Simulation summary

| Crystal | Symmetry | System | Theory | Remark | Result | experiment |
|---|---|---|---|---|---|---|
| BaSe3 | P-421m | Sb on Se's site, site 2c at 0 0.5 0.17 | DD-RSH-CAM | - | (+1/0) thermodynamic transition level above the valence band edge 0.68 eV; (+1/0) thermodynamic transition level below the conduction band edge 1.47 eV; (0/-1) thermodynamic transition level above the valence band edge 1.11 eV; (0/-1) thermodynamic transition level below the conduction band edge 1.04 eV | - |
| orthorhombic perovskite YScO3 (110) with a cubic CoSi2 (111) overlayer | - | - | r²SCAN+rVV10 with HSE06 band edges | this method failed a lab check: a barrier's change between two metals on one substrate | barrier height ΦBn 2.13 eV; barrier height ΦBp 4.17 eV | - |
| triclinic Pt(PO4)(OH) | P-1 | - | r²SCAN | - | energy offset between the first and second valence bands 0.10 eV | - |
| cubic strontium cadmium oxide (Sr3CdO4) | Pm-3m | - | HSE | - | atomic volume 16.1 Å3/atom | - |
| monoclinic Sc4SbAs2Se | P2/m | - | r²SCAN | - | real part of the dielectric constant at a wavelength of 633 nm 8.3; absorptive part ε2 of the complex permittivity for 633 nm light 10 | - |
| orthorhombic sodium lithium aluminum antimonide (Na2LiAlSb2) | Ibam | - | r²SCAN+rVV10 | - | E_above_hull 0.0 meV atom⁻¹; E_coh per atom 2.78 eV atom⁻¹; mass density 3.60 g/cm³; E_form (SOC) -0.576 eV atom⁻¹ | - |
| monoclinic C10H12La2O16 | P21/c | - | r²SCAN+rVV10 shifted to the HSE06 gap | - | lowest photon energy with direct absorption coefficient α_dir ≥ 1 μm⁻¹ 5.88 eV; calculated absorption onset relative to the band gap 0.35 eV; lowest photon energy with direct absorption coefficient α_dir ≥ 10 μm⁻¹ 6.48 eV; 589 nm absorption coefficient due to k-conserving transitions 0.00 per μm; maximum theoretical PV efficiency for a 0.5-micrometer-thick absorber (direct absorption only) 0.0 % | - |
| Sr14Sn3As12 | R3 | (11-23) surface | r²SCAN+rVV10 | - | surface energy γ 0.83 J/m² | - |
| monoclinic copper aluminum telluride (CuAl5Te8) | C2 | - | r²SCAN+rVV10 | - | C44 30.7 GPa; C55 14.4 GPa; C66 30.7 GPa; C15 -0.2 GPa; C25 0.0 GPa; C35 0.1 GPa | - |
| TeOF2 | P21 | - | r²SCAN+rVV10 | - | wavenumber shift per unit pressure of the highest-lying mode 0.4 cm-1/GPa; −∂ln ν/∂ln V for the topmost phonon mode 0.01; γ_min for phonon modes with ω ≥ 50 cm-1 -0.39; bulk modulus (K) 29 GPa | - |
| orthorhombic cesium palladium selenide (Cs2PdSe2) | Immm | - | GGA-PBEsol | - | atomic volume 31.1 Å3/atom | - |
| triclinic V6O7F5 | P1 | - | r²SCAN+U shifted to the HSE06 gap | - | calculated absorption onset relative to the band gap 0.23 eV; lowest photon energy with direct absorption coefficient α_dir ≥ 10 μm⁻¹ 2.01 eV; 589 nm absorption coefficient due to k-conserving transitions 8.1 per μm; maximum theoretical PV efficiency for a 0.5-micrometer-thick absorber (direct absorption only) 20.6 % | - |
| elpasolite Cs2NaScF6 | Fm-3m | - | r²SCAN | - | CBM effective mass 19.00 m_e | - |
| monoclinic C2H10F10N2Np2 | C2/c | - | r²SCAN+rVV10 | without LO-TO splitting | highest optical phonon frequency at Γ 3302 cm^-1 | - |
| orthorhombic ThZr5Ni2 intermetallic | Amm2 | - | GGA-PBEsol | - | atomic volume 20.2 Å3/atom | - |
| tetragonal NaHgPS4 | I-4 | - | r²SCANh | - | calculated energy gap 3.22 eV | - |
| monoclinic cesium rubidium uranium selenide (CsRbUSe3) | C2/c | - | r²SCAN+rVV10 | - | net magnetization 0.00 μ_B/atom | - |
| rhombohedral GeSb2Te4 | R3m | Sb antisite on the Ge site (Sb_{Ge}) | r²SCAN+rVV10 with HSE06 band edges | - | (+1/0) thermodynamic transition level above the valence band edge 0.40 eV; (+1/0) thermodynamic transition level below the conduction band edge 0.00 eV | - |
| orthorhombic YCo2In intermetallic | Pmma | - | PBEsol+DMFT | - | maximum dynamically screened moment of a d shell in the paramagnetic state 0.722 Bohr magnetons; largest instantaneous d-shell moment m_inst 1.564 Bohr magnetons; QP mass enhancement 1.983 | - |
| LaScPd2InGa | P2/m | - | r²SCAN | - | lattice parameter a 7.027 angstrom; cell parameter along the b axis 4.582 angstrom; c 7.933 angstrom; mass density 7.558 g/cm³; mean NN distance 2.775 angstrom; conventional-cell β 90.51 degrees | - |
| NiC4O4·4H2O | C2/c | - | r²SCAN+U+rVV10 | - | C46 -4.3 GPa | - |
| orthorhombic lanthanum tungsten oxide (La2WO6) | Pmn21 | Yb-for-La substitution (Yb_{La}), site at 0 0.04 0, multiplicity 2, Wyckoff letter a | HSE | - | (+1/0) thermodynamic transition level above the valence band edge 0.81 eV; (+1/0) thermodynamic transition level below the conduction band edge 3.53 eV; (0/-1) thermodynamic transition level above the valence band edge 4.24 eV; (0/-1) thermodynamic transition level below the conduction band edge 0.10 eV | - |
| villiaumite (NaF) | - | - | G₀W₀@r²SCAN | - | calculated QP gap at the G0W0 level 11.92 eV | band gap 11.5 eV (approximate value) |
| AlB2-type CrB2 | - | - | HSE | - | calculated energy gap 0.00 eV | band gap 0 eV (a metal, no gap) |